We ran HSE06 on ScCdSbTe [P3m1, trigonal] and found that its cell volume per atom is 30.0 Å³ per atom.
When ordered Al0.25Ga0.75P [P-43m, cubic] is calculated with PBEsol, the cell volume per atom is 20.2 Å³ per atom.
In experiments on Na2SrGeS4 (R3c), the volume is 23.15 Å³/atom (296 K, diffraction). When Na2SrGeS4 [I-42m] is calculated with PBEsol, the cell volume per atom is 23.6 Å³ per atom.
We ran r2SCAN on Dy3In14Mo4S32 [R3m, rhombohedral] and found that its cell volume per atom is 22.8 Å³ per atom.
When CaZn3O4 [P-43m, cubic] is calculated with SevenNet-l3i5 (machine-learned potential), the cell volume per atom is 13.6 Å³ per atom.
When NaPd2PtCd2 [P4/mmm, tetragonal] is calculated with r2SCAN, the cell volume per atom is 17.5 Å³ per atom.
We ran r2SCAN on half-Heusler ScPtSb and found that its cell volume per atom is 21.4 Å³ per atom.
In experiments on MgO (Fm-3m) at ambient pressure, the volume is 9.34 Å³/atom (296 K, diffraction). When periclase (MgO) (pressurized to 3 GPa) is calculated with PBEsol, the cell volume per atom is 9.2 Å³ per atom.
When TiO2 (P21/c) is measured, the volume is 8.68 Å³/atom (diffraction). We ran r2SCAN+rVV10 on baddeleyite TiO2 and found that its cell volume per atom is 9.6 Å³ per atom.
When KAcF4 [Pmn21, orthorhombic] is calculated with r2SCAN, the cell volume per atom is 17.6 Å³ per atom.
When Y2Mg2Nb3B12 [P-6m2, hexagonal] is calculated with r2SCAN, the cell volume per atom is 10.7 Å³ per atom.
We ran r2SCAN on PbSO4 [I41/a, tetragonal] and found that its cell volume per atom is 13.2 Å³ per atom.
We ran r2SCAN on La2MnSiN4 [I-4, tetragonal] and found that its cell volume per atom is 14.0 Å³ per atom.
We ran PBE+D3(BJ) on AlBAs2 [P-4m2, tetragonal] (+0.5% uniaxial strain parallel to [100]) and found that its cell volume per atom is 18.0 Å³ per atom.
We ran PBE on TaWMoP3 [P-6, hexagonal] and found that its cell volume per atom is 15.0 Å³ per atom.
When CrSeCl [Pmma, orthorhombic] is calculated with r2SCAN+rVV10, the cell volume per atom is 21.1 Å³ per atom.
As measured, ZnSe (P63mc) has a volume of 22.39 Å³/atom (diffraction). When wurtzite ZnSe [P63mc, hexagonal] is calculated with PBEsol, the cell volume per atom is 22.4 Å³ per atom.
When Cs2Ag3Cl [P321, trigonal] (non-spin-polarized) is calculated with vdW-DF3-opt2, the cell volume per atom is 35.3 Å³ per atom.
In the lab, unstrained GaN (P63mc) shows a volume of 11.52 Å³/atom (diffraction). We ran GFN1-xTB (tight binding) on wurtzite GaN [P63mc, hexagonal] ((0001)-plane biaxial strain: -2%) and found that its cell volume per atom is 12.6 Å³ per atom.
We ran r2SCAN on Ra9Pr4W11O48 [P1] (no spin) and found that its cell volume per atom is 17.0 Å³ per atom.
We ran PET-OMAD-S (machine-learned potential) on InAlSb2 [P3m1] and found that its cell volume per atom is 31.7 Å³ per atom.
We ran r2SCAN on NaAgNb2O6 [Pmc21, orthorhombic] and found that its cell volume per atom is 12.1 Å³ per atom.
When YScIn2N4 [R-3m, rhombohedral] is calculated with LDA, the cell volume per atom is 12.3 Å³ per atom.
When Na2LiSb [P63mc, hexagonal] is calculated with PBEsol, the cell volume per atom is 25.9 Å³ per atom.